First-principles data

triclinic C20H13IO2S in P-1, No. 2 was studied in r²SCAN+rVV10, where its shortest C–H bond length equals 1.08 angstrom, its shortest C–O bond length equals 1.36 angstrom, its distance between nearest carbon atoms equals 1.37 angstrom, its shortest O–S bond length equals 1.50 angstrom and its shortest C–I bond length equals 2.10 angstrom. K2PuBr4Cl2 in C2/m was studied in r²SCAN+U, where its Br 4p-band center vs. VBM (occupied states) equals -1.08 eV, its number of 3p electrons per chlorine atom in filled states equals 5.4 and its Cl 3p-band center vs. VBM (occupied states) equals -1.64 eV. δ-SrSiO3 was studied in r2SCAN meta-GGA, where its average Bader volume of Sr equals 17.4 Å3, its average Bader volume of Si equals 2.8 Å3 and its average Bader volume of O equals 16.9 Å3. Within r²SCAN + SOC, K2CaTa2O7 in I4/mmm is found to have a valence-band spin splitting of 0.00 meV, a spin-splitting parameter α of the valence band of 0.00 eV Å, a spin-splitting energy ΔE (CB) of 0.00 meV and a linear spin-splitting coefficient of the conduction band of 0.00 eV Å. Within r²SCAN+U, CsNp2F8 in C2/m is found to have a DOS at EF of 0.77 per eV per atom. Within r2SCAN meta-GGA, cubic Fe3NiSi in P2_13, No. 198 is found to have a shear modulus of elasticity of 83.8 GPa, a Young's modulus of 219 GPa, a Poisson ratio of 0.30, a crystallographic density Dx of 7.31 g/cm3, a B of 186 GPa and a universal elastic anisotropy index of 0.00. Within MACE-MPA-0 (machine-learned potential), orthorhombic RuPd4NiSi3 in Amm2, No. 38 is found to have a volume of 13.6 Å^3/atom. Fm-3m AgBr(110)/Pmc2_1 AlInN2(100) [wurtzite (11-20)] was studied in r²SCAN+rVV10, where its work per unit area to separate the interface into two free surfaces equals 1.15 J/m^2, its shortest distance across the interface equals 2.22 angstrom and its interface dipole potential step ΔV equals -0.01 eV. Fe2TiSi in Fm-3m (at 300 K) was studied in r2SCAN meta-GGA, where its κph equals 79 W/m·K, its lattice thermal conductivity without isotope scattering equals 99 W/m·K, its lattice contribution to the thermal conductivity with 100 nm grains equals 46 W/m·K, its lattice thermal diffusivity equals 25 mm²/s, its heat capacity at constant volume (Cv) equals 3.10 MJ/(m³ K) and its heat-capacity-weighted phonon–phonon linewidth in per cent of frequency equals 0.14. Within r²SCAN+rVV10, monoclinic Ba3Ce2ZrAs6 in C2/m, No. 12 is found to have an average Ba Bader charge of 1.29 e, an average Ce Bader charge of 1.66 e, an average Zr Bader charge of 1.83 e and an average As Bader charge of -1.51 e. As measured, La3Ni2O6 (I4/mmm) at ambient pressure has a volume of 13.83 Å³/atom (298 K, diffraction). Within r2SCAN meta-GGA, tetragonal La3Ni2O6 in I4/mmm, No. 139 (P = 8 GPa) is found to have a volume of 13.1 Å^3/atom. Within HSE06 hybrid DFT, NaHgMnCl5 in C2/c is found to have a largest unsigned sphere-projected magnetic moment among manganese sites of 4.33 μB. Within r²SCAN+rVV10, monoclinic CuScTe2 in C2/m, No. 12 is found to have a m* of holes at 3° from the normal to (100) of 0.20 m_e, an effective hole mass parallel to b of 0.68 m_e and a mh* (3° from c) of 0.82 m_e. VMnFe4 in F-43m was studied in BEEF-vdW (remark: doubtful), where its volume equals 12.5 Å^3/atom. Within r²SCAN+U+rVV10, cubic K2NaVBr6 in Fm-3m, No. 225 is found to have a shortest V–Br bond length of 2.53 angstrom, a shortest Na–Br bond length of 2.79 angstrom and a shortest K–Br bond length of 3.77 angstrom. Within GGA-PBEsol, In5P4As in I-4 is found to have a softest optical mode frequency at q = 0 (negative if unstable) of 66.81 cm-1, a direction-averaged lattice contribution to the thermal conductivity at 300 K of 38.26 W/m·K, a lattice thermal conductivity perpendicular to the c axis at 300 K of 38.47 W/m·K, a lattice thermal conductivity κL along c at 300 K of 37.83 W/m·K and an average lattice thermal conductivity of the isotopically pure crystal at 300 K of 38.44 W/m·K. Within MACE-MPA-0 (machine-learned potential), hexagonal BaNi3Zn2 in P6/mmm, No. 191 is found to have a softest optical mode frequency at q = 0 (negative if unstable) of 36.88 cm-1. Within r²SCAN+rVV10, Bi4MnTe7 in C2/m is found to have an E above hull of 40 meV per atom, an energy of cohesion of 2.88 eV per atom, a crystallographic density Dx of 7.36 g/cm3 and a formation enthalpy with spin-orbit coupling of -0.210 eV per atom. Cs2BaSnO4 in I-4 was studied in r²SCAN+rVV10, where its average Bader volume of Cs equals 35.2 Å3, its average Bader volume of Ba equals 27.4 Å3, its average Bader volume of Sn equals 14.7 Å3 and its average Bader volume of O equals 19.4 Å3. The 193Ir Mössbauer spectrum of Zr3NiIrCuAl3 in P-6 was studied in r2SCAN meta-GGA, where its Ir IS vs. Ir metal equals 2.10 mm/s. Within r2SCAN meta-GGA, monoclinic CuBSe2 in C2/m, No. 12 is found to have a root-mean-square displacement of Cu along one axis at 298 K of 0.144 angstrom, a root-mean-square displacement of B along one axis at 298 K of 0.097 angstrom and a root-mean-square displacement of Se along one axis at 298 K of 0.101 angstrom. Within r²SCAN+U, tetragonal ZnMn2F6 in P4_2/mnm, No. 136 is found to have a 11 component of the elastic stiffness tensor in Voigt notation of 116 GPa, a 12 component of the elastic stiffness tensor in Voigt notation of 92.9 GPa, a 13 component of the elastic stiffness tensor in Voigt notation of 84.0 GPa, a 33 component of the elastic stiffness tensor in Voigt notation of 178 GPa, a 44 component of the elastic stiffness tensor in Voigt notation of 30.8 GPa and a 66 component of the elastic stiffness tensor in Voigt notation of 76.9 GPa. Within r2SCAN meta-GGA, triclinic CuAu4Zn7 in P-1, No. 2 is found to have a volume of 15.0 Å^3/atom. monoclinic RuPSe in P2_1/c, No. 14 (at a temperature of 600 K) was studied in r2SCAN meta-GGA, where its a-axis phonon thermal conductivity κph equals 13 W/m·K, its lattice thermal conductivity along [010] equals 13 W/m·K and its c-axis phonon thermal conductivity kph equals 14 W/m·K.